compound	conventional cell volume (experimental)
C5H5AgClN5O4 (P-1, 42 atoms per cell, 113 K, diffraction)	450.4 Å³, or 10.72 Å³ per atom
USiS (tetragonal, P4/nmm, Z = 2)	117.6 Å³, or 19.59 Å³ per atom
Ru2MnSn (Fm-3m, Z = 4, 15 K, neutron powder diffraction)	238.4 Å³, or 14.90 Å³ per atom
Cs2NiO2 (I4/mmm, Z = 2, 298 K, powder X-ray diffraction)	263.4 Å³, or 26.34 Å³ per atom
AgNbO3 (Pbcm, Z = 8, polycrystal, 295 K)	486.2 Å³, or 12.16 Å³ per atom
EuTmCuTe3 (orthorhombic KZrCuS3 type, Cmcm, Z = 4, single crystal, 293 K, Cmcm setting, single-crystal XRD)	687.7 Å³, or 28.65 Å³ per atom
NiCo2O4 (spinel, Fd-3m, 56 atoms per cell)	531 Å³, or 9.48 Å³ per atom
KLaP2S6 (P21/c, Z = 4, 169 K, diffraction)	964.2 Å³, or 24.10 Å³ per atom